{"formula": "YMn2Ge2 (CeAl2Ga2 type, I4/mmm, Z = 2)", "source": "experimental", "cell volume": "173.7 Å³, or 17.37 Å³ per atom"}
{"formula": "H4C6S3Br2 (P21/c, Z = 4, 120 K, diffraction)", "source": "experimental", "cell volume": "929.9 Å³, or 15.50 Å³ per atom"}
{"formula": "Re24Ti5 (A12, I-43m, Z = 2)", "source": "experimental", "cell volume": "881.1 Å³, or 15.19 Å³ per atom"}
{"formula": "Cs2LiGdCl6 (elpasolite (cubic K2NaAlF6 type), Fm-3m, Z = 4, powder X-ray diffraction)", "source": "experimental", "cell volume": "1169 Å³, or 29.22 Å³ per atom"}
{"formula": "YbB6 (CaB6 type, Pm-3m, 7 atoms per cell)", "source": "experimental", "cell volume": "71.16 Å³, or 10.17 Å³ per atom"}
{"formula": "Li2Te (CaF2 type, Fm-3m, Z = 4)", "source": "experimental", "cell volume": "270.8 Å³, or 22.57 Å³ per atom"}
{"formula": "NbP (β, NbAs type, I41md, Z = 4)", "source": "experimental", "cell volume": "126.5 Å³, or 15.81 Å³ per atom"}
{"formula": "Ca3Al2Si3O12 (garnet, Ia-3d, 160 atoms per cell, 298 K, X-ray diffraction)", "source": "experimental", "cell volume": "1664 Å³, or 10.40 Å³ per atom"}
{"formula": "Li4H4Rh (I4/m, Z = 2, diffraction)", "source": "experimental", "cell volume": "165.2 Å³, or 9.18 Å³ per atom"}
{"formula": "La4CoMg (F-43m, 96 atoms per cell, X-ray diffraction)", "source": "experimental", "cell volume": "2914 Å³, or 30.36 Å³ per atom"}